Experimental results

[experimental] Mn0.7Zn0.3O (Fm-3m, 298 K): linear thermal expansion coefficient = 10.4 10⁻⁶/K